Calculated properties

* PdPtBi4 (space group #14): r2SCAN+rVV10 mean atomic volume 25.5 Å³/atom
* Ca2FeSi2 (space group #12): DFT (r2SCAN) mean atomic volume 20.6 Å³/atom
* Pd4Te3Se2 (space group #12): DFT (r2SCAN) mean atomic volume 21.5 Å³/atom
* Ti3PtO (space group #63): DFT (r2SCAN) mean atomic volume 13.7 Å³/atom
* Ba3Ir4Zn4 (space group #217): DFT (r2SCAN) mean atomic volume 22.4 Å³/atom
* Pr5C2Cl9 (space group #2): DFT (r2SCAN) mean atomic volume 24.4 Å³/atom [measured: volume = 23.61 Å³/atom (diffraction)]
* hexagonal-diamond Ge (space group P63/mmc): DFT (PBEsol) mean atomic volume 22.8 Å³/atom [measured: Ge (Fd-3m): volume = 22.64 Å³/atom (298 K, diffraction)]
* CaSiTeO6 (space group #149): hybrid DFT (HSE06) mean atomic volume 11.8 Å³/atom
* PrAu3Al7 (space group #167): DFT (r2SCAN) mean atomic volume 18.3 Å³/atom [measured: volume = 18.10 Å³/atom (diffraction)]
* V3Zn6Al2Ga (space group #12), at 8 GPa: DFT-LDA mean atomic volume 12.5 Å³/atom
* chalcopyrite magnesium germanium diarsenide: DFT (r2SCAN) mean atomic volume 24.6 Å³/atom
* gray antimony (Sb): AM05 mean atomic volume 30.1 Å³/atom [measured: volume = 30.20 Å³/atom (diffraction)]